First-principles data

trigonal Mn2O6Y in No. 162 | LDA | theoretical band gap: 0.00 eV
C$_{14}$H$_{16}$N$_2$O$_2$ in P2$_1$, #4 | r2SCAN+rVV10 | formation energy: -0.17 eV per atom
CaPt$_4$Zn$_8$ in I4/mmm, #139 | r²SCAN | interband ε2 (3 eV): 6.9 | interband ε2 (5 eV): 6.4
Ni5Pt6Al in C2/m | r²SCAN | formation energy: -0.32 eV per atom
SnP$_2$O$_7$ in Pa$\bar{3}$, #205 | r²SCAN | volume: 14.2 Å³ per atom [observed: volume 14.04 Å³/atom (diffraction)]
TaZn$_2$ in Fd$\bar{3}$m, #227 | GGA-PBEsol | density of states within about 0.2 eV of the Fermi level: 0.392 states/eV per atom | shear modulus (Hill average): 105.0 GPa | Young's modulus (Hill average): 261.8 GPa | elastic constant C11: 316.2 GPa | elastic constant C12: 99.89 GPa | elastic constant C44: 103.0 GPa
KY$_2$CuS$_4$ in Cmcm, #63 | r²SCAN | formation energy: -1.93 eV per atom
TiN/4H-SiC interface with TiN(111) ∥ 4H-SiC(0001) | r²SCAN (remark: the cell has a built-in field; an idealized interface; this method failed its lab check on Si and Ge) | electron barrier: 1.69 eV | hole barrier: 0.91 eV
Nb$_2$RuNiSn$_2$ in I$\bar{4}$2d, #122 | LDA (remark: doubtful: it includes the strain energy of another functional's geometry) | formation energy: -0.30 eV per atom
C15 GdIr$_2$ | r²SCAN | states at Fermi level with spin-orbit coupling: 0.67 per eV per atom
Ba3CuPtO6 in C2/c, at 300 K | r²SCAN | cubic forces at classical thermal displacements percent of harmonic: 16 | four phonon percent of heat carrying phonons scattering: 3 | tunnelling percent of conductivity: 7
La2YAlC in P4/mmm | r²SCAN | shear modulus: 44.1 GPa | Young's modulus: 107 GPa | Poisson ratio: 0.22 | density: 5.01 g/cm³ | hydrostatic bulk modulus: 63.4 GPa | universal anisotropy index: 0.11
PrNiO3 in Pnma | r²SCAN | Curie temperature without 4f moments: 413 K | mean field temperature without 4f moments: 722 K | Curie Weiss temperature without 4f moments: 722 K | magnon bandwidth: 989 meV
Sc$_2$O$_3$ in P6$_3$/mmc, #194, on the lattice of Ga2O3 | r²SCAN | bulk modulus: 355 GPa [observed: unstrained Sc2O3 (Ia-3): bulk modulus 189 GPa (powder, equation of state)]
ordered Sr$_{0.75}$Ca$_{0.25}$Se$_2$ in P2, #3, +2.4% uniaxial strain along [001], other dimensions held | GGA-PBEsol | lowest optical phonon at the zone centre (negative if imaginary): 49.51 cm⁻¹
MgGa$_2$ on F-terminated diamond (111) | r²SCAN | interface energy: -4.75 J/m²
C$_{19}$H$_{13}$BrO$_2$ in P2$_1$, #4 | HSE | theoretical band gap: 3.58 eV
Ba$_2$LaNbO$_6$ in Pn$\bar{3}$, #201 | HSE | theoretical band gap: 4.57 eV
PtNi$_4$Zn in Cmmm, #65, spins ferromagnetic | GGA-PBEsol | lattice constant a: 3.608 Å | lattice constant b: 10.71 Å | lattice constant c: 3.604 Å | density: 11.81 g/cm³ | mean distance to the nearest neighbour: 2.468 Å
Ge$_2$Si in P3m1, #156 | SCAN | theoretical band gap: 0.70 eV
A15 Nb$_3$Au | LAK | lattice constant a: 5.288 Å [observed: a = 5.203 Å]
Fm-3m MgO(100) on R-3m KHoS2(0001), fit 2 | r2SCAN+rVV10 with HSE06 band edges (remark: 4f levels left out) | valence offset (film less substrate): -3.79 eV | conduction offset (film less substrate): -0.277 eV
Cu$_3$RuS$_4$ in I$\bar{4}$2m, #121 | r²SCAN | permittivity at 633 nm (ε1): -11 | permittivity at 633 nm (ε2): 18
KLiGaI3 in P21/m | r2SCAN+rVV10 | field gradient Vzz (K): 0.63 ×10²¹ V/m² | field gradient's asymmetry (K): 0.14 | quadrupole coupling size (K): 0.921 MHz | highest NQR line (K): 0.462 MHz | field gradient Vzz (Li): -0.037 ×10²¹ V/m² | field gradient's asymmetry (Li): 0.70